DFT results

cubic titanium carbide; DFT (PBE); V/N 10.2 Å^3/atom [measured: volume 10.13 Å³/atom (diffraction)]
TaNbN2 (P-6m2, hexagonal), 2 + 2 superlattice; revPBE; DOS within ~0.4 eV of E_F 0.093 states/eV per atom
Sc2WN4 (Fd-3m, cubic); r2SCAN meta-GGA; ρ 6.43 g/cm³; cohesion energy 6.44 eV per atom
CdZn4S5 (P3m1, trigonal); r2SCAN meta-GGA; hole effective mass (harmonic mean over directions) 0.676 m_0
LuLi (Pm-3m); DFT (PBEsol); compression modulus 35 GPa
CuTaO3 (R-3c, rhombohedral), element: O; r2SCAN, with a core hole; mean O 1s BE (with core hole) 530.24 eV; range of O 1s core-level binding energies across sites 0.00 eV
TiRh3 (Pm-3m, cubic); DFT (PBEsol); ρ 10.80 g/cm³; mean nearest-neighbour distance 2.686 angstrom; a 3.799 angstrom; ⟨d_NN⟩ (Ti site, 12-fold coordination) 2.686 angstrom [measured: density 10.51 g/cm³, a = 3.821 Å (AuCu3 type)]
TaNbC2 (P4/mmm, tetragonal); DFT (PBE); lowest zone-centre optic mode frequency (negative when imaginary) 176.3 cm-1
HfSiS (P4/nmm); r2SCAN+rVV10; V/N 16.5 Å^3/atom [measured: volume 16.52 Å³/atom (diffraction)]
HfSiC2 (P-4m2, tetragonal), +1.5% biaxial strain in the (001) plane; PW91; strain energy per atom 4.573 meV per atom; average in-plane stress (tensile positive) 3.559 GPa
KGeBrF2 (P2_1, monoclinic); HSE06 hybrid DFT; computed direct band gap 4.76 eV
lanthanum aluminum germanide (P4/nmm, tetragonal); r2SCAN meta-GGA; ρ 5.734 g/cm³; mean nearest-neighbour distance 2.846 angstrom; a 4.299 angstrom; c lattice constant 7.475 angstrom; ⟨d_NN⟩ (La site, 13-fold coordination) 3.450 angstrom